Calculated properties

When RuAsP [P2/m] is calculated with r²SCAN, the cell volume per atom is 15.7 Å^3/atom.

When KCsSiO3 [P-1] is calculated with HSE, the theoretical band gap Eg is 5.63 eV.

When monoclinic CuF2 [P21/c] is calculated with GGA-PBE (remark: in its own antiferromagnetic order), the net spin moment is 0.00 μB per atom.

When CoPtFe3Mn [Pmm2] (on the lattice of MnFe3PtPd) is calculated with DFT-LDA (remark: doubtful), the mean density of states in a window of roughly ±0.2 eV centred on EF is 1.090 states/eV per atom, the spin polarization ratio near the Fermi energy is -7.59 %, the largest atomic spin magnetic moment is 2.468 μB, the MAE per atom (> 0 for easy axis) is 0.007 meV atom⁻¹, the K_MCA (> 0 for an easy axis) is 0.094 MJ/m³ and the M_orb for the most magnetic atomic species is 0.018 μB.

When C10H8O2 [P21] is calculated with r2SCAN+rVV10, the energy separation ΔE to the next valence band is 0.00 eV.

We ran r2SCAN+rVV10 shifted to the HSE06 gap on PaTmS4 [P2/m] (remark: 4f levels left out) and found that its theoretical blueshift of the absorption onset from the bandgap is 0.32 eV, its lowest photon energy with direct absorption coefficient α_dir ≥ 10 μm⁻¹ is 3.04 eV, its α at 589 nm (direct transitions only) is 0.00 per μm and its photovoltaic efficiency limit of a 0.5 μm film from direct optical transitions is 7.7 %.

When a TiN/InGaAs2(110) Schottky junction is calculated with r²SCAN, the specific interface energy γi is 1.82 J m-2.

We ran HSE06 + spin-orbit coupling on electrons in Cs2SiS3 [C2/m] and found that its S (300 K, doping 1e+18 cm⁻³) is -561 uV/K, its S (300 K, doping 1e+19 cm⁻³) is -363 uV/K, its S (300 K, doping 1e+20 cm⁻³) is -173 uV/K and its S (300 K, doping 1e+21 cm⁻³) is -37 uV/K.

When beta-WB is calculated with r²SCAN, the ωp is 7.4 eV, the ⟨v_F²⟩^(1/2) is 0.76 ×10⁶ m/s, the spin-summed density of states at the Fermi energy is 0.38 per eV per atom, the electron–phonon coupling constant λ is 0.67, the λtr is 0.70 and the phonon energy ħω where cumulative λtr(ω) reaches λtr/2 is 19 meV.

We ran r²SCAN on huntite-type TmAl3B4O12 (at 300 K) and found that its frequency below which phonons contribute 50% of κL is 114 cm-1 and its frequency below which phonons contribute 90% of κL is 310 cm-1.

When Li5Rb2B7O14 [Ama2] is calculated with r2SCAN + spin-orbit coupling, the spin-splitting energy ΔE (VB) is 0.00 meV and the conduction-band spin splitting Δc is 0.00 meV.

When Sr-site Li (Li_Sr) in Sr3B2S6 [C2/c] (site 4e at 0 0.02 0.25, in the growth that favours it most) is calculated with r2SCAN with HSE06 band edges, the formation energy with the Fermi level at midgap is 0.06 eV.

We ran PET-MAD-S 1.6 (machine-learned potential) on CuPdZr [I4mm] and found that its incompressibility is 127 GPa.

We ran GGA-PBEsol on MoCrMgO6 [Cm] and found that its ΔEf is -2.07 eV/atom.

When TiSnO4 [Cm] is calculated with r²SCAN, the elastic constant C44 is 82.3 GPa, the elastic constant C55 is 129 GPa, the elastic constant C66 is 76.0 GPa, the elastic constant C15 is 28.5 GPa, the elastic constant C25 is 67.6 GPa and the elastic constant C35 is 28.1 GPa.

When SnCu3 [P63/mmc] is calculated with r²SCAN, the bulk resistivity at room temperature is 7.1 μΩ·cm. When SnCu3 (ε, orthorhombic, Cmcm) is measured, the resistivity is 8.8 μΩ cm.

When TaLiK2O4 [I-4] is calculated with r²SCAN, the theoretical band gap Eg is 4.99 eV.

When ordered Hf0.5Zr0.5O2 [P-1] is calculated with r²SCAN, the mean linear CTE at 300 K is 5.9 10⁻⁶/K, the mean coefficient of linear thermal expansion from 300 to 1000 K is 7.1 10⁻⁶/K, the mean linear CTE at 300 K (full QHA) is 6.0 10⁻⁶/K, the mean Gruneisen coefficient γ(300 K) is 1.28, the thermal pressure slope αV·KT at 300 K is 3.4 MPa/K and the relative volume increase due to zero-point motion is 0.61 % of volume.

We ran HSE06 with r2SCAN's spin-orbit shift on a HfSe3/In2Se3-oct van der Waals heterostructure (remark: unreliable, as it has next to no gap) and found that its theoretical bandgap of In2Se3-oct is 1.504 eV and its theoretical bandgap of HfSe3 is 1.053 eV.

We ran r²SCAN on Mo3Mn3C [Fd-3m] and found that its elastic constant C11 is 358 GPa, its elastic constant C12 is 94.6 GPa and its elastic constant C44 is 120 GPa.

We ran r2SCAN+rVV10 on K3NdPm2Te6 [C2/m] and found that its ΔEf is -1.67 eV/atom.

When SnCd2ZnSe4 [P1] is calculated with GGA-PBEsol, the theoretical minimum direct energy gap is 1.100 eV.

When a (0001) film of Ag2Pt3 (about 12 Å thick) is calculated with DFT-LDA, the mean density of states in a window of roughly ±0.2 eV centred on EF is 0.675 states/eV per atom.

We ran r2SCAN+U+rVV10 on delafossite FeCuO2 [R-3m] and found that its net spin moment is 0.00 μB per atom. Experiment gives it a saturation moment per atom of 1.25 μB (delafossite, rhombohedral, powder, in a saturating field, 8 K, pulsed-field magnetization).

When SnMnSr [P4/nmm] (at 2 GPa) is calculated with HSE, the net spin moment is 0.00 μB per atom.

When C10H14ClMnN5O5 [P-1] is calculated with r2SCAN+rVV10, the cell volume per atom is 9.5 Å^3/atom.

We ran r²SCAN on YPd5Au2 [I4/mmm] and found that its Re εr at 633 nm wavelength is -4.3 and its imaginary part of the relative permittivity at 633 nm is 22.

We ran r²SCAN on RuPSe [P21/c] and found that its hole mass 7° off the a-axis is 0.31 m_e, its hole effective mass along the b axis is 1.2 m_e and its hole mass 7° off the ab-plane normal is 2.0 m_e.

We ran r2SCAN+rVV10 on Ag3InCl8 [C2/m] and found that its cell volume per atom is 24.1 Å^3/atom.

We ran r²SCAN on NbTi2C [C2/m] and found that its elastic constant C11 is 322 GPa, its elastic constant C12 is 111 GPa, its elastic constant C13 is 71.5 GPa, its elastic constant C22 is 325 GPa, its elastic constant C23 is 82.0 GPa and its elastic constant C33 is 262 GPa.

We ran r²SCAN on the 237Np Mössbauer spectrum of Np3HgK4O12 [Im-3m] and found that its chemical isomer shift of neptunium with respect to NpAl2 is -60 mm/s.

When Rb2Tl2PtO6 [C2/m] is calculated with HSE, the theoretical band gap Eg is 2.36 eV.